{"formula": "Fe₃PdP₈", "sg": "No. 10", "xc": "r2SCAN meta-GGA", "second-order elastic constant C44 [GPa]": 97.9, "second-order elastic constant C55 [GPa]": 170, "second-order elastic constant C66 [GPa]": 176, "second-order elastic constant C15 [GPa]": -10.3, "second-order elastic constant C25 [GPa]": -12.5, "second-order elastic constant C35 [GPa]": 9.7}
{"formula": "GdSiO", "sg": "No. 166", "xc": "r2SCAN shifted to the HSE06 gap", "long-wavelength refractive index": 3.09, "electronic part of the relative permittivity (εel)": 9.52, "n(589 nm)": 3.55, "optical birefringence (λ → ∞)": 0.197, "optical anisotropy Δn (589 nm)": 0.797, "threshold energy for direct absorption of 1 per micrometer [eV]": 1.41}
{"formula": "Y₂ZnAl₂", "sg": "No. 12", "xc": "r2SCAN meta-GGA", "second-order elastic constant C11 [GPa]": 139, "second-order elastic constant C12 [GPa]": 43.0, "second-order elastic constant C13 [GPa]": 31.9, "second-order elastic constant C22 [GPa]": 134, "second-order elastic constant C23 [GPa]": 47.1, "second-order elastic constant C33 [GPa]": 135}
{"formula": "Mo₃AsP₂", "sg": "No. 187", "case": "on the lattice of Ta3AsP2", "xc": "mBEEF", "N(E) within ~0.2 eV of EF [states/eV per atom]": 0.432}
{"formula": "Ag₂Mo₃Te₃O₁₆", "sg": "No. 5", "case": "mobile electrons", "xc": "r2SCAN with spin–orbit coupling", "highest power factor normalised by the relaxation time at room temperature [×10¹⁰ W/(m K² s)]": 4.6, "highest power factor normalised by the relaxation time at 600 K [×10¹⁰ W/(m K² s)]": 5.5, "highest power factor normalised by the relaxation time at 900 K [×10¹⁰ W/(m K² s)]": 5.7}
{"formula": "Sr₂SiS₄", "sg": "No. 11", "measured": "optical gap 4.35 eV (roughly, the onset of absorption, at an unstated temperature, by diffuse reflectance, on a powder)", "xc": "evGW0 from r2SCAN", "minimum direct band gap (evGW0) [eV]": 5.16}
{"formula": "C₆H₆AgLiN₄", "sg": "No. 14", "xc": "r2SCAN+rVV10", "calculated minimum direct band gap [eV]": 3.58}
{"formula": "HfAgNiCu", "sg": "No. 47", "xc": "DFT (PBEsol)", "N(E) within ~0.2 eV of EF [states/eV per atom]": 0.604, "mean carrier speed at the Fermi energy [10⁵ m/s]": 4.486, "G_Hill [GPa]": 43.28, "modulus of elasticity (Hill average) [GPa]": 118.5, "Voigt-Reuss-Hill Poisson ratio ν_VRH": 0.369, "aggregate compressional wave velocity VP [km s⁻¹]": 4.249}
{"formula": "Ge2SiS6", "sg": "Ibam", "xc": "r2SCAN with spin–orbit coupling", "intrinsic thermopower at 900 K [uV/K]": -430}
{"formula": "AuGeSb", "sg": "No. 5", "xc": "r2SCAN+rVV10", "second-order elastic constant C46 [GPa]": -12.0}
{"formula": "calcium iridate (CaIrO₃)", "sg": "No. 182", "xc": "r2SCAN meta-GGA", "wavelength of the reflectance dip [nm]": 580, "minimum reflectance of the dip [%]": 10}
{"formula": "C15H13N3O5SZn", "sg": "P-1", "xc": "r2SCAN+rVV10", "average Bader volume of N [Å³]": 13.3, "average Bader volume of H [Å³]": 5.2, "average Bader volume of Zn [Å³]": 10.5, "average Bader volume of C [Å³]": 10.0, "average Bader volume of O [Å³]": 17.2, "average Bader volume of S [Å³]": 3.5}